DFT results

PtAl₃ (P6̄m2)
functional: DFT (PBEsol)
entropy at 298.15 K: 120.92 J/(mol K)

Ag₃Pd (Pm3̄m)
functional: PET-OMAD-S (machine-learned potential)
mean linear thermal expansivity at 300 K: 16.66 ppm/K
thermodynamic Grüneisen parameter γ_th at 300 K: 2.601
C_p(300 K): 100.32 J/(mol K)
entropy at 298.15 K: 156.52 J/(mol K)

Ca4Rh7P6 (Im-3m)
functional: a learned potential, quasi-harmonic to first order, at constant pressure, on a structure that the potential relaxed and DFT didn't
C_p at 300 K (MLIP): 389 J/(mol K)

zinc-blende InSb (F-43m)
functional: DFT (PBEsol)
mean linear thermal expansivity at 300 K: 5.177 ppm/K
thermodynamic Grüneisen parameter γ_th at 300 K: 0.575
C_p(300 K): 48.50 J/(mol K)
entropy at 298.15 K: 88.78 J/(mol K)
experiment: linear thermal expansion coefficient = 5.37 10⁻⁶/K (295 K), Grüneisen parameter = 0.5 (298 K), heat capacity = 12.3 cal/(mol K) (298 K, calorimetry), standard entropy = 86.2 J/(mol K) (298.15 K)

RbLaS2 (R-3m)
functional: PET-OMAD-S (machine-learned potential)
entropy at 298.15 K: 161.76 J/(mol K)

cubic Laves phase NaAu₂
functional: PET-OMAD-S (machine-learned potential)
frequency of the lowest Γ-point optical mode (negative values denote imaginary frequencies): 51.67 1/cm
mean linear thermal expansivity at 300 K: 13.25 ppm/K
thermodynamic Grüneisen parameter γ_th at 300 K: 1.612
C_p(300 K): 74.34 J/(mol K)
entropy at 298.15 K: 133.44 J/(mol K)

HgIn₂S₄ (Fd3̄m), temperature: 300
functional: PET-OMAD, anharmonic (SCPH), at 300 K, on a structure that the potential relaxed and DFT didn't
V(300 K) from SCPH with an ML potential: 23.18 Å^3/atom
vibrational entropy at 300 K from SCPH with a machine-learning potential: 244.3 J/(mol K)
experiment: volume = 22.57 Å³/atom (diffraction)

NaTi₆H₂Cl₁₄ (P3̄m1), double counting: following, kelvin: 600
functional: PBEsol+DMFT at 600 K
relative DMFT spectral weight of the magnetic ions at the poorer gap edge (taken as 0 for no gap or a gap set by a wide band): 0.0 %
electronic heat capacity coefficient by DMFT: 168 mJ/(mol K²)